Calculated properties

dicobalt triselenide (P2_1/m) by MACE-MPA-0 (machine-learned potential) -> average volume per atom 17.6 Å3/atom
defect chalcopyrite cadmium gallium telluride (I-4) by r2SCAN meta-GGA -> ρ 5.51 g cm⁻³, energy above the lowest-energy combination of other phases -16 meV per atom, E_coh 2.73 eV per atom; vs measured: density 5.77 g/cm³ (defect chalcopyrite)
Ba2ZnBi5 (I4mm) by r²SCAN+rVV10 -> principal component of the electric field gradient at the barium site 4.54 ×10²¹ V/m², (Vxx − Vyy)/Vzz at the Ba site 0.27, absolute value of eQV_zz/h at the barium nucleus 25.9 MHz, highest-frequency Ba NQR line 13.1 MHz, principal component of the electric field gradient at the zinc site 6.39 ×10²¹ V/m², (Vxx − Vyy)/Vzz at the Zn site 0.00
Sm2Te4O11 (C2/c) by r2SCAN meta-GGA (remark: 4f levels left out) -> calculated direct band gap deformation potential ∂Eg,dir/∂ln V 1.78 eV, bulk modulus of elasticity 52.5 GPa
Ta2NbCo9 (R-3m) by r2SCAN meta-GGA -> maximum ρλ over the transport axes 20.5 ×10⁻¹⁶ Ω m², degree of spin polarization of the current -11 %
W2Ni8Pt (C2/m) by r2SCAN meta-GGA -> Fermi-level density of states 0.74 per eV per atom
La4Au5Ge2 (lanthanum gold germanide) (P2/m) by r2SCAN meta-GGA -> unscreened plasma frequency 2.98 eV, rms band velocity at the Fermi level 3.96 ×10⁵ m/s, interconnect figure of merit ρλ 23.5 ×10⁻¹⁶ Ω m², minimum plasma frequency 1.93 eV, maximum Drude plasma frequency 3.68 eV, ρλ product along the best axis 16.5 ×10⁻¹⁶ Ω m²
Sc12RuIn3 intermetallic (P4/mmm) by r2SCAN meta-GGA -> average volume per atom 22.4 Å3/atom
Ba4LaSn3O12 (barium lanthanum tin oxide) (Im-3m), neutral vacancy on the O sublattice (V_O) (next to 1 Sn), 40-atom cell by GGA-PBEsol -> maximum displacement of a host atom from its unrelaxed position 0.302 angstrom
NaMnScF6 (sodium manganese scandium fluoride) (P4_2nm) by r²SCAN+U -> average volume per atom 13.4 Å3/atom
Mn2RuSi (manganese ruthenium silicide) (Pmm2) by r2SCAN meta-GGA -> Fermi-level density of states 0.53 per eV per atom
Na3UO4 (sodium uranium oxide) (I4/mmm) by r²SCAN+U -> in-plane (ab) electron effective mass 3.0 m_e
C6H8N8O8 (C2/m), at 1.5 GPa by HSE06+D3 -> calculated minimum direct energy gap 2.029 eV, harmonic average of the effective mass of holes over crystal directions 1.159 m_e
IrCo3 intermetallic (Imm2) by r2SCAN meta-GGA -> net magnetization 1.42 μB/atom
MgGa2GeO6 (R3), on the lattice of MgGa2SnO6 by GGA-PBEsol -> harmonic average of the effective mass of holes over crystal directions 1.964 m_e, median ħω of optical transitions 8.849 eV
Ta5Ag intermetallic (C2/m), pH: 7 by a Pourbaix diagram (r²SCAN, with tabulated energies of ions and oxides) -> aqueous decomposition free energy ΔG_pbx at 1.23 V and pH 7 8.35 eV per atom, proportion of atoms other than O and H forming aqueous or gaseous species at 1.23 V and pH 7 17 %, volume ratio of oxygen-containing solid products to the parent phase at pH 7 and 1.23 V 1.9